Values from experiment

C6H3N5 (P21/c, Z = 4, 100 K, diffraction) by measurement -> cell volume V 637.7 Å³
CdMn2O4 (I41/amd, 28 atoms per cell) by measurement -> cell volume V 331.8 Å³
NbSe2 (4H, P63/mmc, Z = 4, phase reported at Nb excess x 0.05-0.17) by measurement -> cell volume V 258.7 Å³
TaC (fcc, Fm-3m, Z = 4, 298 K) by measurement -> cell volume V 87.59 Å³
CoS2 (Pa-3, 12 atoms per cell) by measurement -> cell volume V 169.9 Å³
Rb3CrF7 (K3SiF7 type, P4/mbm, Z = 2) by measurement -> cell volume V 385.7 Å³
Dy3Se4O12F (P63mc, Z = 2, diffraction) by measurement -> cell volume V 638 Å³
BN (hexagonal (h-BN), P63/mmc, 4 atoms per cell) by measurement -> cell volume V 36.17 Å³
P2O5 (R3c, hexagonal axes, Z = 12, diffraction) by measurement -> cell volume V 1226 Å³
Co2CrAl (L2_1, Fm-3m, Z = 4, polycrystal, annealed 1100 K, 24 h) by measurement -> cell volume V 187.8 Å³
K5NaCe2S6O24 (C2/m, Z = 2, 173 K, diffraction) by measurement -> cell volume V 1087 Å³
Cr2Mg3Al18 (E phase, Fd-3m, Z = 8) by measurement -> cell volume V 3068 Å³
AgH2ClO5 (Pbca, Z = 8, diffraction) by measurement -> cell volume V 862.2 Å³
Cu2ZnSnS4 (alloy, I-42m, Z = 2, synchrotron powder X-ray diffraction) by measurement -> cell volume V 320.1 Å³
C6H4O3NCl (P21/c, 60 atoms per cell, 293 K, diffraction) by measurement -> cell volume V 673 Å³
CuH4C3IN (P-1, 40 atoms per cell, 298 K, diffraction) by measurement -> cell volume V 532.2 Å³
PbBi2Te4 (R-3m, hexagonal axes, Z = 3, powder X-ray diffraction) by measurement -> cell volume V 712 Å³
CaIn2S4 (Fd-3m, Z = 8, diffraction) by measurement -> cell volume V 1251 Å³
Al2Au (Fm-3m, Z = 4, diffraction) by measurement -> cell volume V 216 Å³
AmI3 (BiI3 type, R-3, hexagonal axes, 24 atoms per cell) by measurement -> cell volume V 979.8 Å³
ZnFe2O4 (Fd-3m, Z = 8, powder XRD) by measurement -> cell volume V 596.7 Å³
C9H29Br7N4Pb2 (Cmc21, 204 atoms per cell, 293 K, diffraction) by measurement -> cell volume V 2741 Å³
CeInPd (P-62m, 9 atoms per cell, 293 K, diffraction) by measurement -> cell volume V 206.6 Å³
U2Ni12As7 (P-6, Z = 1, diffraction) by measurement -> cell volume V 292.3 Å³
LiScP2O7 (P21, Z = 2, diffraction) by measurement -> cell volume V 274 Å³
S (Fddd, 128 atoms per cell, diffraction) by measurement -> cell volume V 3324 Å³
C6H4O3NBr (P21/c, Z = 4, 293 K, diffraction) by measurement -> cell volume V 754.7 Å³
Co7P6H4O24 (P-1, 41 atoms per cell, diffraction) by measurement -> cell volume V 421 Å³
VBiO4 (Pbcn, 24 atoms per cell, diffraction) by measurement -> cell volume V 323.1 Å³
C2H7O3N3 (Pna21, Z = 4, 295 K, diffraction) by measurement -> cell volume V 510.6 Å³
NbB2 (C32, P6/mmm, Z = 1) by measurement -> cell volume V 27.37 Å³
Sn (Fd-3m, 8 atoms per cell, diffraction) by measurement -> cell volume V 273.5 Å³